Simulation summary

SrH4O2Cl2 (No. 12) by PBEsol (remark: doubtful) → volume 17 Å³ per atom [measured: SrH4O2Cl2 (C2/c): volume = 13.43 Å³/atom (300 K, diffraction)]
Ag16RuTa15O48 (R-3) by r2SCAN → volume 12 Å³ per atom
ordered CuAlS1.5Te0.5 (No. 5) by PET-MAD-S 1.6 (machine-learned potential) → volume 20 Å³ per atom
ZnPuF6 (No. 225) by r2SCAN → volume 18 Å³ per atom
Bi2Nb3Te5 (No. 1) by r2SCAN+rVV10 → volume 30 Å³ per atom
HfAu2In (P4/mmm) by r2SCAN-L → volume 20 Å³ per atom [measured: HfAu2In (Fm-3m): volume = 17.28 Å³/atom (diffraction)]
Y2Pd4AlSi3 (No. 115) by r2SCAN → volume 17 Å³ per atom
Sc18GeTe28 (No. 146) by r2SCAN+rVV10 → volume 30 Å³ per atom
Cs2OsF6 (No. 139) by r2SCAN → volume 21 Å³ per atom
ordered Ta0.5Nb0.5Mo7 (No. 65) by r2SCAN → volume 16 Å³ per atom
MnRh2Sn (No. 139) by r2SCAN → volume 15 Å³ per atom [measured: MnRh2Sn (Fm-3m): volume = 15.20 Å³/atom (diffraction)]
GaAl3O6 (P-1) by r2SCAN → volume 9 Å³ per atom